How well do first-principles methods describe ZnMn2O4 (I41/amd)?

Bulk modulus. Calculations give 157 GPa with r²SCAN+U and 157 GPa with r²SCAN. In the lab it is 197 GPa (powder, high-pressure X-ray diffraction).

Volume. Calculations give 10.81 Å³/atom with HSE06, 11.09 Å³/atom with GGA-PBE, 11.11 Å³/atom with LAK, 10.8 Å³/atom with PBE0, 10.92 Å³/atom with optB88-vdW, 11.11 Å³/atom with B3LYP, 10.66 Å³/atom with vdW-DF-cx, 10.82 Å³/atom with rev-vdW-DF2, 11.32 Å³/atom with PBE+U, 10.57 Å³/atom with GGA-PBEsol, 10.75 Å³/atom with r²SCAN, 10.83 Å³/atom with revTPSS, 11.55 Å³/atom with RPBE and 10.48 Å³/atom with HSEsol. Measurements give 10.80 Å³/atom (diffraction).